DFT-r2SCAN gives rhombohedral KAl(CO$_3$)$_2$ [R-3, No. 148] a specific heat at constant volume at 298 K of 0.800 J/g·K. DFT-r2SCAN gives hexagonal Sc$_3$Ru$_2$RhAl$_3$ [P-62m, No. 189] a magnitude of C$_Q$(Al) of 3.20 MHz and a highest pure quadrupole resonance frequency of aluminum of 0.957 MHz. r2SCAN+U gives monoclinic Rb$_4$Fe$_2$O$_5$ [C2/c, No. 15] a total magnetic moment per atom of 0.0 Bohr magnetons per atom. DFT-r2SCAN gives tetragonal CaPtAuGe$_2$ [P4/nmm, No. 129] an interband contribution to ε$_2$ at 3 eV of 8.0 and an interband contribution to ε$_2$ at 5 eV of 7.1. DFT-r2SCAN gives cubic Cu$_3$FeS$_4$ [P-43m, No. 215] a Cu 3d orbital occupancy per atom of 9.6, a barycentre of the filled part of the Cu 3d band referenced to the Fermi energy of -2.76 eV, a Fe 3d orbital occupancy per atom of 6.4, a barycentre of the filled part of the Fe 3d band referenced to the Fermi energy of -3.66 eV, a S 3p orbital occupancy per atom of 4.7 and a barycentre of the filled part of the S 3p band referenced to the Fermi energy of -3.76 eV. Eliashberg theory (on r2SCAN's linear response, with PBEsol's spin-orbit correction) predicts that Y6Tl2N [Fm-3m] has a r2SCAN electronic specific heat coefficient γ, including any spin-orbit correction of 18.75 mJ/(mol K²), a superconducting transition temperature from anisotropic Eliashberg theory in r2SCAN, including any correction for spin-orbit coupling of 0.4 K, a λ of 0.41, a r2SCAN-based isotropic Migdal–Eliashberg critical temperature corrected for spin-orbit interaction where applicable of 0.3 K, an intrinsic London penetration depth from r²SCAN, with any correction for spin-orbit coupling of 98 nm and a ξ$_{clean}$ (r²SCAN, incl. spin-orbit coupling correction, if any) of 834 nm. Measurements on ZnGeP2 (I-42d) find a highest zone-centre phonon of 399 cm⁻¹ (optical phonon spectroscopy). PET-MAD, harmonic, on a structure that the potential relaxed and DFT didn't gives chalcopyrite-type ZnGeP$_2$ (remark: without LO-TO splitting) a top zone-centre optical mode of 371 cm^-1. WC predicts that Ag2ZnSiSSe3 [Cm] has a m$_h$* (harmonic average over directions) of 0.699 m_0.